Calculated properties

[r2SCAN] RbTh2(PO4)3 (space group R-3c): density = 4.31 g/cm^3, decomposition energy (negative if stable) = 47 meV per atom, cohesive energy = 6.25 eV atom⁻¹ [experiment: RbTh2(PO4)3 (monoclinic, Cc): density = 5.804 g/cm³ (X-ray diffraction)]
[phonons alone in PBEsol, at 300 K] ordered La3In0.5Ga0.5 (space group P4/mmm): electron mean free path λ (300 K) = 1.2 nm
[r2SCAN] SrAuAl (space group Imm2): average volume per atom = 24.5 Å3/atom
[r2SCAN] ZrIn3SiTe (space group P4/nmm): heat of formation = -0.42 eV atom⁻¹
[r2SCAN] TaVMoC2 (space group R3m): lowest optical phonon frequency at Γ (imaginary shown as negative) = 107.8 1/cm
[PBEsol] TiMoCo6 (space group P-6m2) (remark: without LO-TO splitting): ω_max(Γ) = 316 1/cm
[PBE] InGaNAs (space group P3m1): density of states within about 0.2 eV of the Fermi energy = 0.113 states/eV per atom
[PBEsol] fluorite CdF2 (space group Fm-3m), -2% uniaxial strain parallel to [001]: lowest optical phonon frequency at Γ (imaginary shown as negative) = 219.9 1/cm, direction-averaged lattice contribution to the thermal conductivity at 300 K = 4.070 W/m·K, κ_L perpendicular to c at 300 K = 4.035 W/m·K, lattice thermal conductivity in the c direction at 300 K = 4.139 W/m·K, mean κ_lat of the monoisotopic crystal at T = 300 K = 4.080 W/m·K [experiment: unstrained CdF2 (Fm-3m): thermal conductivity = 4.3 W/(m K) (300 K), thermal conductivity = 4.4 W/(m K) (300 K, steady-state longitudinal heat flow)]
[r2SCAN] Sc2CoSi (space group Fm-3m): density = 4.41 g/cm^3, decomposition energy (negative if stable) = 106 meV per atom, cohesive energy = 4.90 eV atom⁻¹, D(E_F) = 0.31 per eV per atom
[r2SCAN] Hf2ZnN (space group Cmcm): average volume per atom = 15.0 Å3/atom
[r2SCAN] Sr2Bi2O5 (space group Pnma): net magnetization = 0.00 μB per atom
[r2SCAN, harmonic] Na4Zn3Ni9O16 (space group P-1): lowest optical phonon frequency ω_opt(Γ) in r2SCAN (< 0 if imaginary) = 108 1/cm, r2SCAN frequency of the highest-lying Γ phonon before the LO-TO correction = 586 1/cm, lowest cell-doubling phonon frequency (r2SCAN, negative if imaginary) = 70 1/cm, most negative vibrational frequency with the r2SCAN meta-GGA (0 if all frequencies are real) = 0 1/cm, ω_max (r2SCAN) = 618 1/cm, centre of gravity of the r²SCAN vibrational density of states = 330 1/cm